{"compound": "BaSb2O6", "space_group": "P-31m", "method": "r²SCAN", "mean static relative permittivity εs": 9.1, "average polar phonon energy [meV]": 49, "mean phonon energy [meV]": 46}
{"compound": "CaC2-type LuC2", "space_group": "I4/mmm", "method": "HSEsol", "a-axis length [Å]": 3.537, "lattice parameter c [Å]": 5.995, "expt.": "a = 3.563, c = 5.964 Å (diffraction)"}
{"compound": "TbCuAsH", "space_group": "P4/nmm", "method": "Meep, on r2SCAN", "wire-grid polarizer extinction ratio at 365 nm [dB]": 28.4, "optical transmission through the wire-grid polarizer (WGP) at 365 nm [%]": 65}
{"compound": "BaPdHgIn", "space_group": "R3m, No. 160", "method": "DFT-LDA", "formation energy from the elements [eV per atom]": -0.53}